Compound & Symmetry & Method & Remark & Mean linear thermal expansivity at 300 K [ppm/°C] & Mean Gruneisen parameter ⟨γ⟩ (300 K) & Isobaric heat capacity at 300 K [J/(mol K)] & 298.15 K entropy [J/(mol K)] & observed \\
\hline
YRh3C & Pm-3m & PBEsol & doubtful: differences from other cells or methods may come from unequal k-meshes, smearings or other settings & 7.830 & 1.983 & 112.40 & 148.90 & - \\
rock-salt SrTe & Fm-3m & LDA & - & 14.24 & 1.443 & 49.76 & 89.68 & - \\
cubic MgO & Fm-3m & PBEsol & - & 10.91 & 1.558 & 37.94 & 27.92 & linear thermal expansion coefficient 13 10⁻⁶/K (mean up to 1000 C), Grüneisen parameter 1.515 (rock salt, 293 K), heat capacity 37.8 J/(mol K), standard entropy 27 J/(mol K) (298.15 K, evaluated compilation) \\
cubic ordered Ta0.25Nb0.75C & Pm-3m & PET-OMAD-S (machine-learned potential) & - & 7.642 & 2.256 & 38.04 & 41.88 & - \\